Calculated properties

1. wolframite-type nickel(II) molybdate (P2/c, monoclinic): r2SCAN+U largest phonon frequency in the Brillouin zone 888 cm^-1, highest zone-center longitudinal optical phonon frequency 876 cm^-1
2. BiMgIrO6 (P-31c, trigonal): r2SCAN largest phonon frequency in the Brillouin zone 679 cm^-1, average phonon frequency 355 cm^-1, equivalent Debye temperature for the first phonon frequency moment 682 K, width of the largest phonon bandgap 52 cm^-1, zero-point energy correction 66.1 meV per atom, constant-volume specific heat capacity at 298 K 0.330 kJ/(kg K)
3. BeSnSb2 (I-42d): r2SCAN+rVV10 largest phonon frequency in the Brillouin zone 495 cm^-1, highest zone-center longitudinal optical phonon frequency 495 cm^-1, average phonon frequency 204 cm^-1, equivalent Debye temperature for the first phonon frequency moment 392 K, width of the largest phonon bandgap 231 cm^-1, zero-point energy correction 38.0 meV per atom
4. KZnSb (P6_3/mmc, hexagonal): r2SCAN+rVV10 largest phonon frequency in the Brillouin zone 229 cm^-1, highest zone-center longitudinal optical phonon frequency 229 cm^-1, average phonon frequency 117 cm^-1, equivalent Debye temperature for the first phonon frequency moment 224 K, width of the largest phonon bandgap 26 cm^-1, zero-point energy correction 21.7 meV per atom
5. chromium silicon tritelluride (R-3, rhombohedral): r2SCAN+rVV10 largest phonon frequency in the Brillouin zone 516 cm^-1, average phonon frequency 172 cm^-1, equivalent Debye temperature for the first phonon frequency moment 330 K, width of the largest phonon bandgap 145 cm^-1, zero-point energy correction 31.9 meV per atom, constant-volume specific heat capacity at 298 K 0.250 kJ/(kg K) [experimental value: Debye temperature = 254 K (trigonal layered van der Waals, calorimetric, low-temperature heat capacity)]
6. BaRuIrO6 (P312, trigonal): r2SCAN largest phonon frequency in the Brillouin zone 664 cm^-1, average phonon frequency 350 cm^-1, equivalent Debye temperature for the first phonon frequency moment 672 K, width of the largest phonon bandgap 95 cm^-1, zero-point energy correction 65.2 meV per atom, constant-volume specific heat capacity at 298 K 0.326 kJ/(kg K)
7. CaRh3B2 (P6/mmm, hexagonal): r2SCAN largest phonon frequency in the Brillouin zone 684 cm^-1, average phonon frequency 276 cm^-1, equivalent Debye temperature for the first phonon frequency moment 529 K, width of the largest phonon bandgap 50 cm^-1, zero-point energy correction 51.2 meV per atom, constant-volume specific heat capacity at 298 K 0.340 kJ/(kg K)
8. KFeBr3 (Pnma, orthorhombic): r2SCAN+U+rVV10 largest phonon frequency in the Brillouin zone 242 cm^-1, highest zone-center longitudinal optical phonon frequency 242 cm^-1, average phonon frequency 113 cm^-1, equivalent Debye temperature for the first phonon frequency moment 217 K, width of the largest phonon bandgap 21 cm^-1, zero-point energy correction 21.0 meV per atom
9. Nb3AlC2 (P6_3/mmc, hexagonal): r2SCAN largest phonon frequency in the Brillouin zone 658 cm^-1, average phonon frequency 348 cm^-1, equivalent Debye temperature for the first phonon frequency moment 668 K, width of the largest phonon bandgap 210 cm^-1, zero-point energy correction 64.7 meV per atom, constant-volume specific heat capacity at 298 K 0.352 kJ/(kg K)
10. AgPb4O4Cl (P4/n, tetragonal): r2SCAN+rVV10 largest phonon frequency in the Brillouin zone 559 cm^-1, average phonon frequency 199 cm^-1, equivalent Debye temperature for the first phonon frequency moment 381 K, width of the largest phonon bandgap 50 cm^-1, zero-point energy correction 37.0 meV per atom, constant-volume specific heat capacity at 298 K 0.216 kJ/(kg K)
11. Cs2IrBr4Cl2 (I4/mmm): r2SCAN+rVV10 (remark: may be too low, without LO-TO splitting) largest phonon frequency in the Brillouin zone 303 cm^-1
12. AgVP2S6 (P2/c): r2SCAN+rVV10 largest phonon frequency in the Brillouin zone 654 cm^-1, average phonon frequency 255 cm^-1, equivalent Debye temperature for the first phonon frequency moment 490 K, width of the largest phonon bandgap 76 cm^-1, zero-point energy correction 47.5 meV per atom, constant-volume specific heat capacity at 298 K 0.516 kJ/(kg K)
13. BaAuS6 (P-1, triclinic): r2SCAN+rVV10 (remark: may be too low, without LO-TO splitting) largest phonon frequency in the Brillouin zone 560 cm^-1
14. rubidium niobate (P4mm, tetragonal): r2SCAN largest phonon frequency in the Brillouin zone 915 cm^-1, highest zone-center longitudinal optical phonon frequency 914 cm^-1, average phonon frequency 316 cm^-1, equivalent Debye temperature for the first phonon frequency moment 606 K, width of the largest phonon bandgap 66 cm^-1, zero-point energy correction 58.7 meV per atom
15. strontium polonide (Fm-3m, cubic): r2SCAN+rVV10 largest phonon frequency in the Brillouin zone 144 cm^-1, highest zone-center longitudinal optical phonon frequency 144 cm^-1, average phonon frequency 84 cm^-1, equivalent Debye temperature for the first phonon frequency moment 161 K, width of the largest phonon bandgap 12 cm^-1, zero-point energy correction 15.6 meV per atom
16. Bi2ZnF12 (P-1, triclinic): r2SCAN+rVV10 largest phonon frequency in the Brillouin zone 616 cm^-1, highest zone-center longitudinal optical phonon frequency 616 cm^-1, average phonon frequency 268 cm^-1, equivalent Debye temperature for the first phonon frequency moment 515 K, width of the largest phonon bandgap 101 cm^-1, zero-point energy correction 49.9 meV per atom
17. InGaSb2 (I-42d, tetragonal): r2SCAN+rVV10 (remark: may be too low, without LO-TO splitting) largest phonon frequency in the Brillouin zone 218 cm^-1
18. wurtzite-stannite Cu2CdSiSe4: r2SCAN largest phonon frequency in the Brillouin zone 426 cm^-1, highest zone-center longitudinal optical phonon frequency 423 cm^-1, average phonon frequency 164 cm^-1, equivalent Debye temperature for the first phonon frequency moment 314 K, width of the largest phonon bandgap 166 cm^-1, zero-point energy correction 30.5 meV per atom
19. TiFeIrAl (F-43m): r2SCAN largest phonon frequency in the Brillouin zone 435 cm^-1, highest zone-center longitudinal optical phonon frequency 368 cm^-1, average phonon frequency 251 cm^-1, equivalent Debye temperature for the first phonon frequency moment 482 K, width of the largest phonon bandgap 46 cm^-1, zero-point energy correction 46.7 meV per atom
20. NaGdO2 (I41/amd): r2SCAN largest phonon frequency in the Brillouin zone 572 cm^-1, highest zone-center longitudinal optical phonon frequency 551 cm^-1, average phonon frequency 266 cm^-1, equivalent Debye temperature for the first phonon frequency moment 511 K, width of the largest phonon bandgap 0 cm^-1, zero-point energy correction 49.5 meV per atom
21. SrCaZnP2 (Cmc2_1, orthorhombic): r2SCAN largest phonon frequency in the Brillouin zone 334 cm^-1, highest zone-center longitudinal optical phonon frequency 334 cm^-1, average phonon frequency 184 cm^-1, equivalent Debye temperature for the first phonon frequency moment 352 K, width of the largest phonon bandgap 0 cm^-1, zero-point energy correction 34.2 meV per atom
22. UCl3F (C2/m): r2SCAN+rVV10 largest phonon frequency in the Brillouin zone 482 cm^-1, highest zone-center longitudinal optical phonon frequency 482 cm^-1
23. ZnGeF4 (P-1, triclinic): r2SCAN+rVV10 largest phonon frequency in the Brillouin zone 603 cm^-1, highest zone-center longitudinal optical phonon frequency 603 cm^-1, average phonon frequency 245 cm^-1, equivalent Debye temperature for the first phonon frequency moment 470 K, width of the largest phonon bandgap 0 cm^-1, zero-point energy correction 45.5 meV per atom
24. MgZnSe2 (Pmn21): r2SCAN+rVV10 largest phonon frequency in the Brillouin zone 338 cm^-1, highest zone-center longitudinal optical phonon frequency 338 cm^-1, average phonon frequency 173 cm^-1, equivalent Debye temperature for the first phonon frequency moment 333 K, width of the largest phonon bandgap 55 cm^-1, zero-point energy correction 32.3 meV per atom